First-principles data

Compound, Space group, System, experiment, Functional, Remark, top zone-centre optical mode [cm⁻¹]
orthorhombic PrCrO3, Pnma, -, -, r2SCAN+U, without LO-TO splitting, 727
orthorhombic Mg3Se2Te, Imm2, -, -, GGA-PBEsol, without LO-TO splitting, 290
LiRhF4, Cmmm, -, -, r2SCAN+D3(BJ), without LO-TO splitting, 578
MgTiRhGa, F-43m, -, -, r²SCAN, without LO-TO splitting, 341
tetragonal AgMg2GaO4, I-42m, sheared by +1.12% between the [001] and [100] axes, -, r²SCAN, without LO-TO splitting, 651
orthorhombic ScB2C2, Pbam, -, -, r²SCAN, without LO-TO splitting, 1219
cubic ScAgCuSn, F-43m, -, -, r²SCAN, without LO-TO splitting, 202
1T-SnS2, -, +1.6% strain applied along the [11-20] axis, "unstrained SnS2 (P-3m1): highest zone-centre phonon 339 cm⁻¹ (single crystal, room-temperature far-infrared reflectivity)", rev-vdW-DF2, without LO-TO splitting, 324
tetragonal Fe4CoNi3, P4/mmm, -, -, EAM (force field), without LO-TO splitting, 297
tetragonal CoPt5Cu4, P4/mmm, -, -, GGA-PBEsol, without LO-TO splitting, 258
tetragonal Na4Zn, I4/mmm, -, -, GGA-PBEsol, without LO-TO splitting, 141
trigonal Ba2SrSb2, P-3m1, -, -, r2SCAN+rVV10, without LO-TO splitting, 122
Pt3Hg2, P-3m1, -, -, GGA-PBEsol, without LO-TO splitting, 168
triclinic Ba2TlInBr5Cl, P1, -, -, GGA-PBEsol, without LO-TO splitting, 179
monoclinic Ag2Tl2S3Se, C2, -, -, PET-MAD-S 1.6 (machine-learned potential), without LO-TO splitting, 280
orthorhombic Ca2PdNiZn, Imm2, -, -, r²SCAN, without LO-TO splitting, 214
β-Sn, I41/amd, -3.6% strain applied along the [100] axis, "unstrained Sn (β-Sn, I41/amd): highest zone-centre phonon 132.5 cm⁻¹ (Γ5 mode, neutron scattering)", HSE, without LO-TO splitting, 130
Ta2Cu2C, R-3m, -, -, GGA-PBEsol, without LO-TO splitting, 697
B1 ScN, -, +1.5% strain applied along the [111] axis, "ScN (Fm-3m): highest zone-centre phonon 340.7 cm⁻¹ (film, spectroscopic ellipsometry)", r²SCAN, without LO-TO splitting, 293
Mg2In2Te5, P-3m1, -, -, r2SCAN+rVV10, without LO-TO splitting, 253
tetragonal Al2TeS4, I4/m, -, -, r²SCAN, without LO-TO splitting, 509
tetragonal Sr3SnTe4, P4/mmm, -, -, r2SCAN+rVV10, has imaginary modes; without LO-TO splitting, 140
tetragonal Ca2Au2SeTeF2, P4mm, -, -, SevenNet-0 (machine-learned potential), without LO-TO splitting, 268
tetragonal Nb6IrPd, I4/mmm, -, -, PET-OMat-S (machine-learned potential), without LO-TO splitting, 230
cubic PtCu7, Fm-3m, -, -, r²SCAN, without LO-TO splitting, 264
cotunnite (PbCl2), -, external pressure of 2 GPa, -, r²SCAN, without LO-TO splitting, 232
La5RuSn2, Pbam, -, -, PET-OMat-S (machine-learned potential), without LO-TO splitting, 126
orthorhombic GeS, Pnma, sheared by +1.5% between the [010] and [100] axes, -, r2SCAN+rVV10, without LO-TO splitting, 338
orthorhombic Rh5Ge3, Cmmm, -, -, GGA-PBEsol, without LO-TO splitting, 303
orthorhombic SrSnZnSb2, Cmc21, -, -, PET-MAD-S 1.6 (machine-learned potential), without LO-TO splitting, 152
NaWF6, Fm-3m, -, -, PET-OMat-S (machine-learned potential), without LO-TO splitting, 647
Fe2CuAl3, P4/mmm, -, -, r²SCAN, "doubtful: the run may have ended in a false, metastable or unconverged electronic or spin state; without LO-TO splitting", 358